DFT results

## Sr2FeTaO6 (P21/c)
r2SCAN+U results
net spin moment: 0.00 Bohr magnetons per atom

## rhombohedral magnesium cyanamide (R-3m), Li dopant on a Mg site (Li_{Mg})
r2SCAN with HSE06 band edges results
remark: further charges may be stable
ZPL energy for electron capture by the 0 charge state: 4.14 eV
lattice relaxation energy for electron capture by the 0 charge state: 0.75 eV
mean phonon energy Eph for capture of an electron by the 0 charge state: 57 meV
S (Huang–Rhys, lower bound) for e⁻ capture at q = 0: 13.3
classical nonradiative multiphonon (NMP) barrier for electron capture in charge state 0: 3.80 eV
vertical emission energy for radiative electron capture by the 0 state: 3.39 eV

## rhombohedral Sc4Ir2ZnGa (R-3m)
r²SCAN results
principal component of the electric field gradient at the zinc site: -0.09 ×10²¹ V/m²
EFG asymmetry parameter η at the Zn site: 0.00
magnitude of e²qQ/h at the Zn site: 0.261 MHz
highest-frequency Zn NQR line: 0.078 MHz
principal component of the electric field gradient at the gallium site: 0.09 ×10²¹ V/m²
EFG asymmetry parameter η at the Ga site: 0.00

## cubic In4Bi3N (P-43m)
vdW-DF-cx results
DOS near EF (about ±0.4 eV): 0.493 states/eV per atom

## orthorhombic Hf2Co3Si4 (Cmce)
r²SCAN results
mean Hf Bader volume: 12.7 Å³
mean Co Bader volume: 12.7 Å³
mean Si Bader volume: 13.4 Å³

## hexagonal TmNi3Ga2 (P6/mmm)
r²SCAN results
dip position in the reflection spectrum: 690 nm
dip reflectance: 60 %

## tetragonal Na2HgGeS4 (I-42m)
vdW-DF results
orientationally averaged effective hole mass (harmonic average): 1.669 m0

## tetragonal NbBO4 (I-4)
r2SCAN shifted to the HSE06 gap results
direct absorption onset at α = 1 μm⁻¹: 6.21 eV
calculated absorption onset relative to the band gap: 0.14 eV
direct absorption onset at α = 10 μm⁻¹: 6.23 eV
α_direct at λ = 589 nm: 0.00 per μm
ideal solar conversion efficiency of a 0.5 micron thick PV cell without phonon-assisted absorption: 0.0 %

## wurtz-stannite Cu2MgSiS4, positive charge carriers (holes)
r2SCAN with spin–orbit coupling results
Seebeck coefficient α for a doping density of 1e+18/cm³ at 600 K: 685 μV K⁻¹
Seebeck coefficient α for a doping density of 1e+19/cm³ at 600 K: 487 μV K⁻¹
Seebeck coefficient α for a doping density of 1e+20/cm³ at 600 K: 296 μV K⁻¹
Seebeck coefficient α for a doping density of 1e+21/cm³ at 600 K: 138 μV K⁻¹

## trigonal SrMnRhO6 (P312), T = 600 K
r²SCAN results
frequency at 50% cumulative lattice thermal conductivity for 100 nm grains: 82 cm⁻¹
frequency at 90% cumulative lattice thermal conductivity for 100 nm grains: 301 cm⁻¹

## rhombohedral Ge2Se3 (R-3m), (0001) slab
r2SCAN+rVV10 results
work function φ: 5.15 eV

## monoclinic SnSeS (C2/m), T = 600 K
r2SCAN+rVV10 results
median speed of heat-carrying phonons along the lowest-κ direction: 1.3 km s⁻¹
median heat-carrier lifetime in the least thermally conductive direction: 38 ps

## monoclinic OsS2Br12 (C2/m), under an applied pressure of 1 GPa
HISS results
calculated VBM–CBM gap: 1.79 eV

## trigonal La2TeS2 (P-3m1), conduction electrons
HSE06 with spin–orbit coupling results
highest power factor normalised by the relaxation time at 300 K: 6.1 ×10¹⁰ W/(m K² s)
highest power factor normalised by the relaxation time at 600 K: 17 ×10¹⁰ W/(m K² s)
highest power factor normalised by the relaxation time at 900 K: 32 ×10¹⁰ W/(m K² s)

## C10H9N3 (P-1), at 2 GPa
vdW-DF-cx results
calculated direct band gap: 2.572 eV

## orthorhombic Y2MgCu2 (Cmmm)
r²SCAN results
minimum Cu–Cu interatomic distance: 2.53 Å
shortest Mg–Cu bond length: 2.87 Å
shortest Y–Cu bond length: 2.93 Å

## alpha-molybdenum trioxide, Li at an interstitial site (Li_{i})
DD-RSH-CAM results
remark: further charges may be stable
ZPL for capture of a valence-band hole (initial charge state 0): 3.82 eV
E_rel (h⁺ capture at q = 0): 1.01 eV
average phonon energy for hole capture in charge state 0: 85 meV
S (Huang–Rhys, lower bound) for h⁺ capture at q = 0: 11.9
classical hole capture barrier (q = 0): 1.97 eV
emission maximum assuming radiative hole capture by a center of charge 0: 2.81 eV

## trigonal MnGeTeO6 (P-31c), T = 600 K
r2SCAN+U results
a-axis lattice thermal conductivity: 6.0 W m-1 K-1
lattice thermal conductivity along [010]: 6.0 W m-1 K-1
lattice thermal conductivity along the c axis: 2.8 W m-1 K-1

## orthorhombic La6Zn5Si (Cmmm)
r²SCAN results
interband imaginary permittivity ε″ at 0.5 eV: 67
interband imaginary permittivity ε″ at 0.75 eV: 35
interband imaginary permittivity ε″ at 1 eV: 39
interband imaginary permittivity ε″ at 1.25 eV: 38
interband imaginary permittivity ε″ at 1.5 eV: 30
interband imaginary permittivity ε″ at 2 eV: 21

## monoclinic RbNdGeS4 (P21/m)
r2SCAN+rVV10 results
remark: 4f levels left out
energy above the convex hull: 0.0 meV/atom
crystal density: 3.85 g/cm3

## triclinic C24H24N2O8 (P-1)
r2SCAN+rVV10 results
hole effective mass mh* at 10° from [010]: 2.9 m0
hole eff. mass (14° from bc-plane normal): 8.2 m0

## tetragonal Mg2ZnO3 (P4/nmm), uniaxially strained by +3% along [100], zero transverse strain
r²SCAN results
⟨dNN⟩: 2.104 Å
shortest Mg–X distance (X in the first shell): 2.091 Å
longest Mg–neighbour distance in the first coordination sphere: 2.144 Å

## alpha-zinc pyrovanadate
r2SCAN+rVV10 results
volume: 12.8 A^3/atom
expt.: Zn2V2O7 (C2/m): volume = 12.71 Å³/atom (diffraction)

## tetragonal La5PdTe4 (I4/mmm)
r2SCAN+rVV10 results
400–700 nm absorption cross section per volume of a sphere in water in the small-particle limit: 14 μm²/μm³
700–1350 nm absorption cross section per volume of a sphere in water in the small-particle limit: 18 μm²/μm³

## trigonal AgSn2Te3 (P-3m1)
derived from r2SCAN and from the RPA on the volume (on r2SCAN's orbitals) results
contraction due to the RPA correction: 2.7 %

## tetragonal CsPb2Cl5
r2SCAN+rVV10 results
shear modulus μ: 12.3 GPa
Young's modulus (Y): 30.8 GPa
Poisson's coefficient ν: 0.25
crystal density: 5.08 g/cm3
hydrostatic bulk modulus: 18.2 GPa
universal anisotropy index A^U: 0.85
expt.: bulk modulus = 13.1 GPa (tetragonal layered, single crystal, 300 K, high-pressure single-crystal X-ray diffraction)

## SrO2 (C2/c), at 300 K
r²SCAN results
size of cubic forces relative to harmonic forces in per cent for classical thermal motion: 24
% of heat-carrying phonon scattering from 4ph processes: 23
tunnelling contribution as a percentage of thermal conductivity: 4

## cubic HfPdSn(110)/rhombohedral AgScO2(01-12) interface, coincidence cell 2
r2SCAN+rVV10 results
interface separation energy: 1.74 J/m²
shortest nearest-neighbour distance across the interface: 1.92 Å
potential step due to the interface dipole: 0.410 eV

## Sc4IrCu2Al (R-3m), (10-10) surface, 5.3 Å film
PBEsol results
work function φ: 3.49 eV

## monoclinic Nb2Ru2CN3 (P2/m)
PBEsol results
remark: without LO-TO splitting
top zone-centre optical mode: 680 cm⁻¹

## sinoite (disilicon dinitride oxide), -1% [001] uniaxial strain
HSE06+BSE results
lowest direct exciton binding energy: 0.518 eV
refractive index at λ = 589 nm from the Bethe–Salpeter equation: 1.869
expt.: unstrained Si2N2O (Cmc21): refractive index = 1.74 (at 589 nm, least principal value)

## delta-niobium nitride
r²SCAN results
rms electron velocity at the Fermi level: 9.53 10⁵ m/s
plasma frequency along the a axis: 9.72 eV
unscreened plasma frequency along b: 9.72 eV
plasma frequency along the c axis: 9.72 eV